When BaTi₁₁O₂₀ in P-1, no. 2 is calculated with r2SCAN+U, the elastic constant (C44) is 84.4 GPa, the elastic constant (C55) is 94.4 GPa, the elastic constant (C66) is 81.3 GPa, the elastic constant (C14) is 3.0 GPa, the elastic constant (C15) is -4.0 GPa and the elastic constant (C16) is -2.9 GPa. We ran r²SCAN on Ca3Co(CN)3 in P63/m and found that its elastic constant (C11) is 117 GPa, its elastic constant (C12) is 85.8 GPa, its elastic constant (C13) is 32.2 GPa, its elastic constant (C33) is 152 GPa and its elastic constant (C44) is 24.9 GPa. When ordered BaSe₀.₇₅S₀.₂₅ in Cmmm, no. 65 is calculated with r2SCAN+rVV10, the elastic constant (C44) is 16.6 GPa, the elastic constant (C55) is 41.7 GPa and the elastic constant (C66) is 16.6 GPa. When BaAg₂GaF₈ in P-1, no. 2 is calculated with r²SCAN, the elastic constant (C45) is -1.7 GPa, the elastic constant (C46) is 10.9 GPa and the elastic constant (C56) is 0.2 GPa. We ran r2SCAN+rVV10 on Co(ClO4)2 in R-3 and found that its elastic constant (C15) is 1.1 GPa. We ran r2SCAN+rVV10 on Ba2SrB2S6 in C2/m and found that its elastic constant (C44) is 6.8 GPa, its elastic constant (C55) is 21.4 GPa, its elastic constant (C66) is 19.3 GPa, its elastic constant (C15) is 13.5 GPa, its elastic constant (C25) is -3.1 GPa and its elastic constant (C35) is -4.0 GPa. When La₃Au₈Ga₃ in C2/m, no. 12 is calculated with r²SCAN, the elastic constant (C44) is 29.1 GPa, the elastic constant (C55) is 24.3 GPa, the elastic constant (C66) is 35.9 GPa, the elastic constant (C15) is -4.1 GPa, the elastic constant (C25) is -8.4 GPa and the elastic constant (C35) is 4.4 GPa. We ran r²SCAN on Y₃Ni₈In in R3m, no. 160 and found that its elastic constant (C11) is 210 GPa, its elastic constant (C12) is 103 GPa, its elastic constant (C13) is 91.3 GPa, its elastic constant (C33) is 221 GPa, its elastic constant (C44) is 46.9 GPa and its elastic constant (C14) is -11.2 GPa. We ran r2SCAN+rVV10 on C14H16CdN2O6 in P21/c and found that its elastic constant (C44) is 2.5 GPa, its elastic constant (C55) is 11.4 GPa, its elastic constant (C66) is 5.9 GPa, its elastic constant (C15) is 13.4 GPa, its elastic constant (C25) is 3.5 GPa and its elastic constant (C35) is 7.2 GPa. We ran r2SCAN+rVV10 on Ag2SiTe3 in Cmc21 and found that its elastic constant (C44) is 11.4 GPa, its elastic constant (C55) is 12.8 GPa and its elastic constant (C66) is 13.5 GPa. When Ca₃Y₃Sn₄ in Amm2, no. 38 is calculated with r²SCAN, the elastic constant (C44) is 32.0 GPa, the elastic constant (C55) is 38.3 GPa and the elastic constant (C66) is 42.1 GPa. When Sc2NbSi2 in P4/mbm is calculated with r²SCAN, the elastic constant (C11) is 264 GPa, the elastic constant (C12) is 58.1 GPa, the elastic constant (C13) is 68.4 GPa, the elastic constant (C33) is 155 GPa, the elastic constant (C44) is 98.0 GPa and the elastic constant (C66) is 87.9 GPa. We ran r²SCAN on Ca2Mg5Ag5 in Pmmm and found that its elastic constant (C11) is 93.9 GPa, its elastic constant (C12) is 37.3 GPa, its elastic constant (C13) is 43.7 GPa, its elastic constant (C22) is 69.6 GPa, its elastic constant (C23) is 29.1 GPa and its elastic constant (C33) is 76.9 GPa. When Ba₅Pt₂O₉ in P321, no. 150 is calculated with r²SCAN, the elastic constant (C11) is 131 GPa, the elastic constant (C12) is 58.6 GPa, the elastic constant (C13) is 53.9 GPa, the elastic constant (C33) is 180 GPa, the elastic constant (C44) is 27.2 GPa and the elastic constant (C14) is 1.5 GPa. We ran r2SCAN+rVV10 and r2SCAN on Ag₂In₂SiSe₆ in Cc, no. 9 and found that its elastic constant (C44) is 16.8 GPa, its elastic constant (C55) is 18.1 GPa, its elastic constant (C66) is 17.1 GPa, its elastic constant (C15) is -1.7 GPa, its elastic constant (C25) is 0.0 GPa and its elastic constant (C35) is -1.7 GPa. We ran r2SCAN+rVV10 on DySBr in Pmmn and found that its elastic constant (C44) is 9.9 GPa, its elastic constant (C55) is 15.0 GPa and its elastic constant (C66) is 25.6 GPa. We ran r2SCAN+rVV10 on Cu₂HgSnTe₃Se in Cm, no. 8 and found that its elastic constant (C11) is 85.3 GPa, its elastic constant (C12) is 29.7 GPa, its elastic constant (C13) is 46.6 GPa, its elastic constant (C22) is 87.6 GPa, its elastic constant (C23) is 46.1 GPa and its elastic constant (C33) is 71.2 GPa. When KOH in P2₁/c, no. 14 is calculated with r²SCAN, the elastic constant (C11) is 36.5 GPa, the elastic constant (C12) is 23.3 GPa, the elastic constant (C13) is 18.8 GPa, the elastic constant (C22) is 53.3 GPa, the elastic constant (C23) is 23.2 GPa and the elastic constant (C33) is 52.3 GPa. When ordered BeSe₀.₅S₀.₅ in P-4m2, no. 115 is calculated with r²SCAN, the elastic constant (C11) is 183 GPa, the elastic constant (C12) is 24.7 GPa, the elastic constant (C13) is 57.5 GPa, the elastic constant (C33) is 148 GPa, the elastic constant (C44) is 78.0 GPa and the elastic constant (C66) is 45.6 GPa. We ran r²SCAN on Au5Zn2 in C2/c and found that its elastic constant (C46) is -6.9 GPa. When ZrB₁₂ in Fm-3m, no. 225 is calculated with r²SCAN, the elastic constant (C11) is 449 GPa, the elastic constant (C12) is 135 GPa and the elastic constant (C44) is 268 GPa. As measured, ZrB12 (Fm-3m) has a C11 of 443 GPa (low-temperature measurement), a C12 of 129 GPa (low-temperature measurement) and a C44 of 265 GPa (low-temperature measurement). We ran r²SCAN on YSc₅P₆ in C2/m, no. 12 and found that its elastic constant (C11) is 185 GPa, its elastic constant (C12) is 50.7 GPa, its elastic constant (C13) is 62.2 GPa, its elastic constant (C22) is 186 GPa, its elastic constant (C23) is 62.7 GPa and its elastic constant (C33) is 174 GPa. We ran r²SCAN on Hf₂AlB₂ in Cmmm, no. 65 and found that its elastic constant (C44) is 170 GPa, its elastic constant (C55) is 200 GPa and its elastic constant (C66) is 147 GPa. We ran r²SCAN on MnRh₂Se₄ in Fd-3m, no. 227 and found that its elastic constant (C11) is 124 GPa, its elastic constant (C12) is 68.6 GPa and its elastic constant (C44) is 37.0 GPa. We ran r2SCAN+rVV10 on CaAu₂F₁₂ in C2, no. 5 and found that its elastic constant (C11) is 26.8 GPa, its elastic constant (C12) is 14.5 GPa, its elastic constant (C13) is 16.0 GPa, its elastic constant (C22) is 28.4 GPa, its elastic constant (C23) is 13.6 GPa and its elastic constant (C33) is 39.6 GPa. We ran r²SCAN on Ba₆NiPd₂Au in R3, no. 146 and found that its elastic constant (C15) is -1.2 GPa. When BaHfSe₂S in P4/mmm, no. 123 is calculated with r2SCAN+rVV10, the elastic constant (C11) is 144 GPa, the elastic constant (C12) is 31.9 GPa, the elastic constant (C13) is 38.0 GPa, the elastic constant (C33) is 165 GPa, the elastic constant (C44) is 35.8 GPa and the elastic constant (C66) is 29.1 GPa. When K3Na2LiTeO6 in Cc is calculated with r²SCAN, the elastic constant (C46) is -1.1 GPa. When PrBO3 in Pnma is calculated with r²SCAN, the elastic constant (C11) is 144 GPa, the elastic constant (C12) is 63.0 GPa, the elastic constant (C13) is 96.2 GPa, the elastic constant (C22) is 273 GPa, the elastic constant (C23) is 97.8 GPa and the elastic constant (C33) is 191 GPa. We ran r2SCAN+rVV10 on SnCl₄·5H₂O in C2/c, no. 15 and found that its elastic constant (C46) is -1.7 GPa. When CaInSn₂Te₄ in P2/m, no. 10 is calculated with r2SCAN+rVV10, the elastic constant (C11) is 68.9 GPa, the elastic constant (C12) is 27.1 GPa, the elastic constant (C13) is 36.9 GPa, the elastic constant (C22) is 70.6 GPa, the elastic constant (C23) is 36.6 GPa and the elastic constant (C33) is 65.3 GPa. We ran r²SCAN on Co3Ir7 in C2/m and found that its elastic constant (C11) is 535 GPa, its elastic constant (C12) is 221 GPa, its elastic constant (C13) is 149 GPa, its elastic constant (C22) is 476 GPa, its elastic constant (C23) is 217 GPa and its elastic constant (C33) is 550 GPa.